First-principles data

When La4 O2 S3 Te1 (No. 8) is calculated with DFT-r2SCAN, the me* is 0.52 m_e.
When Sr2Au3Al4Si (P-4m2) is calculated with DFT-r2SCAN, the bare intraband plasma frequency ħω_p is 4.96 eV, the minimum principal-axis bare plasma energy ħω_p,min is 3.11 eV, the energy of the lowest plasmon mode is 12.61 eV, the Q_LSP (−ε′/ε″) at 633 nm is 0.47, the solar absorptance of an opaque sample is 35 % and the luminous transmittance of a 10 nm thick film is 31 %.
When Cu3Au-type Pt3Pb is calculated with HSE06 + spin-orbit coupling, the intrinsic carrier concentration at 300 K is 4e+20 per cm³, the intrinsic carrier concentration at 600 K is 5.3e+20 per cm³ and the intrinsic carrier concentration at 900 K is 6.8e+20 per cm³.
When GaI3 (P21/c) is calculated with r2SCAN+rVV10, the volume per atom is 40 Å^3/atom. As measured, GaI3 (P21/c) has a volume of 41.08 Å³/atom (diffraction).
When a (100)-oriented surface of Ta-V-Ga compound TaV4Ga3 (No. 71) (8.5 Å film) is calculated with DFT-HSE06, the theoretical band gap is 0.0 eV.
We ran DFT-r2SCAN on the (100) surface of Ba6PbO8 (Fm-3m) and found that its E_surf is 0.4 J m-2.
When Ag2 Ga1 S4 Sb1 (No. 31) (at 300 K) is calculated with DFT-r2SCAN, the κ_lat is 0.90 W/m-K, the isotopically pure κph is 0.90 W/m-K, the phonon thermal conductivity for a grain size of 100 nm is 0.67 W/m-K, the thermal diffusivity of the lattice is 0.54 mm²/s, the volumetric heat capacity at constant volume is 1.66 MJ/(m³ K) and the anharmonic phonon line width in % of frequency (heat-capacity-weighted average) is 5.1.
We ran DFT-r2SCAN on lanthanum yttrium silicide (LaYSi) (No. 129) and found that its 5d orbital population per La atom (occupied states) is 2.1, its mean energy of the filled lanthanum 5d states measured from the Fermi level is -1.65 eV, its 4f orbital population per La atom (occupied states) is 0.1, its mean energy of the filled lanthanum 4f states measured from the Fermi level is -1.33 eV, its 4d orbital population per Y atom (occupied states) is 2.1 and its mean energy of the filled yttrium 4d states measured from the Fermi level is -1.85 eV.